First-principles data

compound, symmetry, system, functional, remark, highest-frequency Γ mode without LO–TO splitting [cm-1], experiment
tetragonal Pb3IF5, "P4/nmm, tetragonal", -, r2SCAN+rVV10, without LO-TO splitting, 336, -
hexagonal lithium arsenide, "P63/mmc, hexagonal", -, PET-OMAD-S (machine-learned potential), without LO-TO splitting, 458, -
D022 titanium trialuminide, -, +1.5% (001) biaxial strain, DFT-r2SCAN, without LO-TO splitting, 340, -
B3 zinc oxide, -, "biaxially strained by +2.4% in the (001) plane, cell otherwise fixed", DFT-PBEsol, without LO-TO splitting, 349, "unstrained ZnO (P63mc): highest zone-centre phonon 551.7 cm⁻¹ (single crystal, 10 K, inelastic neutron scattering)"
ZnAl2Se4, I-4, -, DFT-PBEsol, without LO-TO splitting, 373, -
rhombohedral Ba2CuO2Cl, "R-3m, rhombohedral", -, DFT-PBEsol, without LO-TO splitting, 645, -
tetragonal ordered Ga0.5Al0.5N, "P4/mmm, tetragonal", -1% axial strain in the [001] direction, DFT-r2SCAN, without LO-TO splitting, 696, -
trigonal SrMgZn4P4, "P-3m1, trigonal", -, DFT-r2SCAN, without LO-TO splitting, 328, -
tetragonal HfMoTi2N4, "P4mm, tetragonal", -, SevenNet-0 (machine-learned potential), without LO-TO splitting, 556, -
trigonal Mo2ZrCN2, "P3m1, trigonal", -, PET-OMat-S (machine-learned potential), without LO-TO splitting, 631, -
cubic perovskite cesium calcium fluoride, -, at a pressure of 6 GPa, DFT-PBEsol, without LO-TO splitting, 457, -
CsCl-type CaTl, Pm-3m, -, DFT-PBEsol, without LO-TO splitting, 135, -